{"formula": "ScGaN2", "sg": "P3m1", "case": "lattice parameters set to ScInN2 values", "xc": "PW91+SOC", "remark": "doubtful", "hole mass (harmonic mean over directions) [m_e]": 0.509}
{"formula": "alpha-B", "sg": "R-3m", "case": "(0001)-plane biaxial strain: -3%, cell clamped out of plane", "xc": "r2SCAN+rVV10", "hole mass (harmonic mean over directions) [m_e]": 0.239, "energy relative to the unstrained cell [meV/atom]": 26.00, "mean in-plane stress, positive in tension [GPa]": -20.36, "observed": "unstrained B (β-rhombohedral, R-3m): hole mass 1.8 m_e"}
{"formula": "cubic GaP", "case": "(001) in-plane biaxial strain of -1.6%", "xc": "r²SCAN", "hole mass (harmonic mean over directions) [m_e]": 0.230, "energy relative to the unstrained cell [meV/atom]": 5.050, "mean in-plane stress, positive in tension [GPa]": -2.547, "observed": "unstrained GaP (cubic, F-43m): hole mass 0.6 m_e"}
{"formula": "antifluorite Na2Se", "sg": "Fm-3m", "xc": "GGA-PBE", "hole mass (harmonic mean over directions) [m_e]": 0.727}
{"formula": "GaInN2", "sg": "I-42d", "xc": "r²SCAN", "hole mass (harmonic mean over directions) [m_e]": 0.240}
{"formula": "HfZr3O8", "sg": "P-4m2", "case": "(001) in-plane biaxial strain of +0.8%", "xc": "rev-vdW-DF2", "remark": "doubtful", "hole mass (harmonic mean over directions) [m_e]": 1.545}
{"formula": "KNaMg2As2", "sg": "P4mm", "xc": "GGA-PBEsol", "remark": "doubtful", "hole mass (harmonic mean over directions) [m_e]": 0.297}
{"formula": "InAlN2", "sg": "R-3m", "case": "shear strain of +3.38% between the [1-100] and [0001] directions", "xc": "PW91", "remark": "doubtful", "hole mass (harmonic mean over directions) [m_e]": 0.698}
{"formula": "CdZnSe2", "sg": "P-4m2", "xc": "LDA", "hole mass (harmonic mean over directions) [m_e]": 0.152}
{"formula": "wurtzite ZnS", "sg": "P6_3mc", "xc": "GGA-PBEsol", "hole mass (harmonic mean over directions) [m_e]": 0.426, "shear modulus (Hill average) [GPa]": 33.81, "Young's modulus (Hill average) [GPa]": 88.73, "elastic constant C11 [GPa]": 126.6, "elastic constant C12 [GPa]": 60.10, "observed": "hole mass 1.4 m_e (along c, top), shear modulus 33.3 GPa (single crystal), Young's modulus 87.3 GPa (single crystal), C11 122 GPa (single crystal, ultrasonic), C12 66.3 GPa"}
{"formula": "Ag3Cu5O4", "sg": "Cm", "case": "(001) in-plane biaxial strain of +3%", "xc": "GGA-PBEsol", "remark": "doubtful: the gap is so narrow that the bands may be inverted", "hole mass (harmonic mean over directions) [m_e]": 0.924}
{"formula": "K2Te", "sg": "Fm-3m", "xc": "GGA-PBE", "remark": "doubtful", "hole mass (harmonic mean over directions) [m_e]": 7.946}
{"formula": "wurtzite ZnO", "case": "(0001)-plane biaxial strain: +2.25%, cell clamped out of plane", "xc": "GGA-PBE", "hole mass (harmonic mean over directions) [m_e]": 0.376, "energy relative to the unstrained cell [meV/atom]": 10.68, "mean in-plane stress, positive in tension [GPa]": 6.019, "observed": "unstrained ZnO (wurtzite, P63mc): hole mass 0.59 m_e"}
{"formula": "CdZn2Te3", "sg": "P3m1", "xc": "PBEsol+D3", "hole mass (harmonic mean over directions) [m_e]": 0.157}
{"formula": "In2GaSc3N6", "sg": "P31m", "xc": "GGA-PBE", "hole mass (harmonic mean over directions) [m_e]": 1.504}
{"formula": "YAlO3", "sg": "R-3c", "xc": "LDA", "hole mass (harmonic mean over directions) [m_e]": 0.944}
{"formula": "2H-SnS2", "case": "(0001) in-plane biaxial strain of +0.5%", "xc": "LDA (VWN)", "hole mass (harmonic mean over directions) [m_e]": 0.600}
{"formula": "BeZnS2", "sg": "P3m1", "case": "-1% uniaxial deformation along [0001]", "xc": "rSCAN", "hole mass (harmonic mean over directions) [m_e]": 0.583, "energy relative to the unstrained cell [meV/atom]": 1.016, "uniaxial stress, positive in tension [GPa]": -1.807}
{"formula": "CdHgCa2S4", "sg": "P3m1", "xc": "GGA-PBE", "hole mass (harmonic mean over directions) [m_e]": 0.370, "shear modulus (Hill average) [GPa]": 8.98, "Young's modulus (Hill average) [GPa]": 25.18, "elastic constant C11 [GPa]": 59.07, "elastic constant C12 [GPa]": 38.07}
{"formula": "AlB2P2As", "sg": "I-4m2", "xc": "PBE+D3(BJ)", "hole mass (harmonic mean over directions) [m_e]": 0.291}
{"formula": "KO3Br", "sg": "R3m", "case": "(0001)-plane biaxial strain: -3%, cell clamped out of plane", "xc": "GGA-PBE", "hole mass (harmonic mean over directions) [m_e]": 1.351, "energy relative to the unstrained cell [meV/atom]": 6.670, "mean in-plane stress, positive in tension [GPa]": -1.760}
{"formula": "Cd3HgZn2Te6", "sg": "P3m1", "case": "under 6 GPa pressure", "xc": "GGA-PBE", "hole mass (harmonic mean over directions) [m_e]": 0.183}
{"formula": "Si2N2O", "sg": "Cmc21", "case": "+3% biaxial strain in the (100) plane, other dimensions held", "xc": "WC", "hole mass (harmonic mean over directions) [m_e]": 1.944}
{"formula": "GaB2N2P", "sg": "P3m1", "xc": "r²SCAN", "hole mass (harmonic mean over directions) [m_e]": 0.357}